Calculated properties

Cd5 Se2 Te3 (space group R3m, #160)
functional: r2SCAN
volume: 32.6 Å³ per atom

Ca2AgZn3 (space group Cm)
functional: r2SCAN
volume: 21.2 Å³ per atom

CaB2C6 (space group P6/mmm)
functional: rev-vdW-DF2
volume: 11.4 Å³ per atom

Ag2 Au1 F6 (space group P4$_{2}$/m, #84)
functional: r2SCAN
volume: 17.0 Å³ per atom

Na2BrI (space group P4/mmm)
functional: PET-OMat-S (machine-learned potential)
volume: 31.5 Å³ per atom

Pt1 S4 Sn1 (space group P$\bar{3}$m1, #164), at a pressure of 2 GPa
functional: r2SCAN+D3(BJ)
volume: 19.7 Å³ per atom

magnesium hexafluorozirconate (space group P4/mmm, #123), P4/mmm ordering, 67% unlike pairs
functional: r2SCAN
volume: 16.2 Å³ per atom

Ga5 P3 Sb2 (space group R3m, #160), -0.8% uniaxial strain parallel to [11$\bar{2}$0]
functional: HSE06
volume: 23.5 Å³ per atom

Ag1 Br5 Fe1 Rb1 (space group C2/c, #15)
functional: r2SCAN+U+rVV10
volume: 32.8 Å³ per atom

Ag1 Be1 O4 V1 (space group I$\bar{4}$, #82)
functional: HSE06
volume: 13.1 Å³ per atom

Al1 Ga1 N2 (space group P4/nmm, #129)
functional: rVV10
volume: 9.3 Å³ per atom

Ca2 Se5 W1 (space group C2, #5)
functional: r2SCAN
volume: 30.0 Å³ per atom

B20 Ge3 Si5 (space group P1, #1)
functional: r2SCAN
volume: 10.7 Å³ per atom

TlSe-type KInS$_{2}$ (space group I4/mcm, #140)
functional: r2SCAN
volume: 25.6 Å³ per atom
measured: KInS2 (C2/c): volume 27.91 Å³/atom (diffraction)

Cu2NiO3 (space group Pmmn)
functional: r2SCAN
volume: 9.8 Å³ per atom

Be1 S2 Te1 Zn2 (space group P3m1, #156)
functional: PBEsol
volume: 20.2 Å³ per atom

Cd1 Pb4 S3 Se2 (space group R3m, #160)
functional: HSE06
volume: 26.3 Å³ per atom

Ge1 Rh1 Tb1 (space group Pnma, #62)
functional: r2SCAN
volume: 18.8 Å³ per atom
measured: volume 18.94 Å³/atom (diffraction)

Al1 Ga1 La1 Ni1 (space group R3m, #160)
functional: r2SCAN
volume: 20.3 Å³ per atom

Bi5 Sr5 Zn2 (space group C2/m, #12)
functional: r2SCAN+rVV10
volume: 32.8 Å³ per atom

Au1 Br6 Ta1 (space group R$\bar{3}$, #148)
functional: PET-OMAD-S+D3(BJ) (machine-learned potential)
volume: 25.8 Å³ per atom

Bi1 Li3 Nb2 O9 (space group P$\bar{3}$m1, #164)
functional: MACE-MPA-0 (machine-learned potential)
volume: 13.5 Å³ per atom

Hf3 Nb1 Zn12 (space group P4/mmm, #123)
functional: r2SCAN
volume: 15.7 Å³ per atom

Al1 As3 Ga7 N5 (space group P3m1, #156), biaxially strained by -4.5% in the (0001) plane
functional: SevenNet-0 (machine-learned potential)
volume: 15.0 Å³ per atom

Mn1 Ni14 Sn1 (space group P4/mmm, #123)
functional: r2SCAN
volume: 11.2 Å³ per atom

Hg1 Se2 Zn1 (space group I$\bar{4}$2d, #122)
functional: r2SCAN+rVV10
volume: 25.4 Å³ per atom

La1 Rh1 Sn1 (space group P$\bar{6}$2m, #189)
functional: r2SCAN+rVV10
volume: 22.7 Å³ per atom

SrPd5Ge2 (space group Immm), at 9 GPa
functional: r2SCAN
volume: 16.8 Å³ per atom

Ag2 Au1 Ga8 (space group C2/m, #12)
functional: r2SCAN
volume: 18.6 Å³ per atom

Pt1 Ru1 (space group P4/mmm, #123)
functional: r2SCAN+rVV10
volume: 14.3 Å³ per atom

Mn3 O2 Te1 (space group Ibam, #72)
functional: r2SCAN
volume: 16.9 Å³ per atom

BaFe2SbAs (space group I4mm)
functional: r2SCAN
remark: doubtful: the cells may be in different spin or electronic states, so their differences needn't come from the stated change
volume: 21.4 Å³ per atom